Computed values

DFT-r2SCAN predicts that Sb3O7F (Cmmm) has an elastic constant (C44) of 74.3 GPa, an elastic constant (C55) of 77.9 GPa and an elastic constant (C66) of 102 GPa. DFT-r2SCAN gives Er3CuSnS7 (P63) a hole mass (in the ab plane) of 1.0 m_e and a hole mass (along c) of 2.7 m_e. DFT-r2SCAN gives Ba2Cu2Zn15 (R-3m) a volume of 17.2 Å³ per atom. DFT-r2SCAN predicts that Eu2Pt4AlSi3 (P-4m2) has a quadrupole coupling size (Al) of 4.05 MHz and a highest NQR line (Al) of 1.22 MHz. DFT-HSE06 gives Cu4O3 (I41/amd) (-1.5% uniaxial strain along [100]) a largest spin moment on one atom of 0.726 μB. Measurements on unstrained Cu4O3 (I41/amd) find an ordered moment of 0.46 μB (single crystal, for Cu, single-crystal neutron diffraction). MACE-MPA-0 (machine-learned potential) gives In2Al5P5Sb2 (R3m) an energy of formation of -0.32 eV per atom. DFT-r2SCAN gives CaPd2Sn (R-3m) a permittivity at 633 nm (ε1) of -3.4 and a permittivity at 633 nm (ε2) of 4.2. DFT-HSE06 predicts that Li(i) in amorphous La2O3 (average over sites) (remark: this method missed its lab check; a learned potential made the glass; only 3 of 6 sites gave a value) has a vertical level above valence band (charge 0 to +1) of 2.82 eV and a vertical level below conduction band (charge 0 to +1) of 1.98 eV. DFT-r2SCAN gives Y2Rh4Cu2B (I4/mmm) a bulk modulus of 161 GPa. r2SCAN+U predicts that a random alloy of LaVxY1−xO3 (x = 0.125) (Pnma) has a mean nearest neighbour distances (V–O) of 2.09 Å and a mean nearest neighbour distances (Y–O) of 2.26 Å. r2SCAN + SOC gives holes in CuBe2GaTe4 (I-42m) (remark: The undoped crystal's own electrons and holes change the coefficient by 10 μV/K or more up to 10¹⁸ per cm³ at 900 K, and the second set's often at heavier doping and lower temperature too. Those values hang on the gap, and on giving electrons and holes the same relaxation time. r2SCAN usually makes a gap too narrow. HSE06 gives these bands a gap of 1.37 eV) a highest power factor over relaxation time (with a coefficient of at least 100 microvolt per K, 300 K) of 5.0 ×10¹⁰ W/(m K² s), a highest power factor over relaxation time (with a coefficient of at least 100 microvolt per K, 600 K) of 19 ×10¹⁰ W/(m K² s) and a highest power factor over relaxation time (with a coefficient of at least 100 microvolt per K, 900 K) of 39 ×10¹⁰ W/(m K² s). r2SCAN+rVV10 predicts that C8H20O4P2Se5 (P-1) has an electrons per atom (filled shells, C 2p) of 3.1, a band centre from the valence band top (filled shells, C 2p) of -5.20 eV, an electrons per atom (filled shells, H 1s) of 0.7, a band centre from the valence band top (filled shells, H 1s) of -5.42 eV, an electrons per atom (filled shells, P 3p) of 1.7 and a band centre from the valence band top (filled shells, P 3p) of -5.74 eV. DFT-r2SCAN gives stannite-type Cu2CoSiS4 (at T = 600 K) a lattice thermal conductivity (a) of 4.4 W/(m K), a lattice thermal conductivity (b) of 4.4 W/(m K) and a lattice thermal conductivity (c) of 3.5 W/(m K). r2SCAN+rVV10 gives C10H16CuIN4S2 (C2/c) a mean Bader basin volume (N) of 10.8 Å³, a mean Bader basin volume (H) of 6.4 Å³, a mean Bader basin volume (Cu) of 17.5 Å³, a mean Bader basin volume (C) of 9.5 Å³, a mean Bader basin volume (S) of 28.7 Å³ and a mean Bader basin volume (I) of 52.6 Å³. SevenNet-l3i5 (machine-learned potential) gives neutral V(Se) (next to 4 Zn) in CdZn3Se2Te2 (R3m) (32-atom simulation cell, with respect to the elemental phases) a defect formation energy of 3.02 eV. DFT-HSE06 gives the (110) face of SiO2 (I-43m) (half a plane of O termination above 2 Si, from the bulk band edges) a surface ionization energy of 11.69 eV. Experiment gives SiO2 (amorphous) a surface ionisation energy of 9.4 eV. r2SCAN+U and HSE06 predicts that Na4Ni(P2O7)F2 (Imma) (remark: has imaginary modes) has an electronic permittivity of 2.22, a refractive index of 1.49, a birefringence of 0.007, a reflectance below the gap of 0.039, an electronic polarisability of 14.1 Å³ per formula unit and a highest polar longitudinal frequency of 1218 cm-1. r2SCAN and r2SCAN+rVV10 predicts that RbErS2 (R-3m) has an electronic permittivity of 4.49, an ionic permittivity of 6.29, a refractive index of 2.12, a birefringence of 0.206, a reflectance below the gap of 0.129 and an electronic polarisability of 13.5 Å³ per formula unit. r2SCAN+rVV10 gives cubic BAs(110) on a NaCl-type HoN(100) substrate, coincidence cell 2 a work of separation of 0.557 J/m², a shortest distance across of 3.10 Å and an interface dipole of 0.844 eV. PET-OMat-S (machine-learned potential) predicts that a sheet of WMoS3Se (uniaxially strained in-plane by +2%, normal to a shortest lattice vector) (remark: without LO-TO splitting) has a top optical phonon of 426 cm⁻¹. HSE06 + SOC predicts that Sr4Sn4O11 (P1) has a undoped Seebeck coefficient with scattering by density of states (900 K) of 321 μV/K. DFT-r2SCAN predicts that CaSn2Sb (P4/mmm) (-3% biaxial strain in the (001) plane) has a lowest optical phonon at the zone centre (negative if imaginary) of 43.93 cm⁻¹. DFT-r2SCAN gives the (110) surface of NbBe12 (I4/mmm) (ending in 2 Be over 2 Be and NbBe2) a work function of 4.72 eV. r2SCAN+rVV10 gives LaPtSb (P63/mmc) a mean Bader charge (La) of 1.65 e, a mean Bader charge (Pt) of -1.25 e and a mean Bader charge (Sb) of -0.41 e.